Q: What does a learned potential, quasi-harmonic to first order, at constant pressure, on a structure that the potential relaxed and DFT didn't give for La2Rh3Ge4 (No. 63)?
A: The Cp at room temperature (MLIP) is 216.9 J/(mol K).

Task: estimate the PET-OMAD-S (machine-learned potential) result for delafossite CuAlO2 (No. 166).
Answer: lowest optical phonon frequency at Γ (imaginary shown as negative) 142.6 cm-1, orientation-averaged linear thermal expansion coefficient αL(300 K) 6.786 10⁻⁶/K, linear thermal expansivity normal to the c-axis at room temperature 10.58 10⁻⁶/K, CTE ∥ c at room temperature -0.803 10⁻⁶/K, average Grüneisen parameter at room temperature 1.172 and heat capacity at room temperature under constant pressure 71.84 J/(mol K)
Experimentally, it has a linear thermal expansion coefficient of 11.2 10⁻⁶/K (delafossite, along a, 298 to 1273 K) and a linear thermal expansion coefficient of 4.1 10⁻⁶/K (delafossite, along c).

Task: estimate the GGA-PBEsol result for antiperovskite Ca3NBi (Pm-3m).
Answer: lowest optical phonon frequency at Γ (imaginary shown as negative) 101.1 cm-1, orientation-averaged linear thermal expansion coefficient αL(300 K) 13.14 10⁻⁶/K, average Grüneisen parameter at room temperature 1.400, heat capacity at room temperature under constant pressure 116.00 J/(mol K) and entropy at 298.15 K 158.95 J/(mol K)

Task: estimate the PBEsol, harmonic, at constant volume result for PrCd3 (Fm-3m).
Answer: PBEsol harmonic phonon heat capacity CV at 298 K 98.0 J/(mol K)

Q: What does self-consistent phonons (a learned potential corrected by PBEsol, on DFT's structure as the potential relaxed it when warm) give for Li3BN2 (No. 12) (temperature: 300)?
A: The vibrational free energy at room temperature (SCPH, PBEsol-corrected ML potential) is 73.5 meV/atom, the vibrational entropy at room temperature (SCPH, PBEsol-corrected ML potential) is 84.0 J/(mol K) and the onset temperature of dynamic stability by SCPH using a PBEsol-corrected machine-learning potential is 80 K.

Q: What does PET-OMAD-S (machine-learned potential) give for fluorite-type BaF2?
A: The lowest optical phonon frequency at Γ (imaginary shown as negative) is 174.6 cm-1, the orientation-averaged linear thermal expansion coefficient αL(300 K) is 20.78 10⁻⁶/K, the average Grüneisen parameter at room temperature is 1.917, the heat capacity at room temperature under constant pressure is 72.60 J/(mol K) and the entropy at 298.15 K is 98.97 J/(mol K).
Experimentally, BaF2 (Fm-3m) has a Grüneisen parameter of 1.8, a heat capacity of 71.21 J/(mol K) (fluorite, 298 K) and a standard entropy of 96.4 J/(mol K) (298 K).

Task: estimate the a learned potential, quasi-harmonic to first order, at constant pressure, on a structure that the potential relaxed and DFT didn't result for pyrite-type OsTe2.
Answer: Cp at room temperature (MLIP) 71.4 J/(mol K)

Task: estimate the PET-OMAD-S (machine-learned potential) result for B2 IrAl (Pm-3m) (at 10 GPa).
Answer: orientation-averaged linear thermal expansion coefficient αL(300 K) 7.067 10⁻⁶/K, average Grüneisen parameter at room temperature 2.067, heat capacity at room temperature under constant pressure 44.34 J/(mol K) and entropy at 298.15 K 51.20 J/(mol K)

Q: What does PET-OMAD-S (machine-learned potential) give for ordered Ga0.75Al0.25As (No. 160)?
A: The lowest optical phonon frequency at Γ (imaginary shown as negative) is 46.82 cm-1, the orientation-averaged linear thermal expansion coefficient αL(300 K) is 5.991 10⁻⁶/K, the linear thermal expansivity normal to the c-axis at room temperature is 5.912 10⁻⁶/K, the CTE ∥ c at room temperature is 6.150 10⁻⁶/K, the average Grüneisen parameter at room temperature is 0.690 and the heat capacity at room temperature under constant pressure is 46.28 J/(mol K).

Q: What does a learned potential, harmonic, at constant volume, on a structure that the potential relaxed and DFT didn't give for YOBr (No. 166)?
A: The constant-volume heat capacity CV at 298 K (MLIP, harmonic approximation) is 65.1 J/(mol K).

Q: What does GGA-PBEsol give for α-AgGaO2 (R-3m)?
A: The entropy at 298.15 K is 88.28 J/(mol K).

Task: estimate the GGA-PBEsol result for CaPd2Ge2 (I4/mmm).
Answer: lowest optical phonon frequency at Γ (imaginary shown as negative) 78.04 cm-1, orientation-averaged linear thermal expansion coefficient αL(300 K) 15.56 10⁻⁶/K, average Grüneisen parameter at room temperature 2.081, heat capacity at room temperature under constant pressure 124.50 J/(mol K) and entropy at 298.15 K 187.10 J/(mol K)
As measured, it has a heat capacity of 123 J/(mol K) (ThCr2Si2-type tetragonal, single crystal, 300 K, relaxation calorimetry).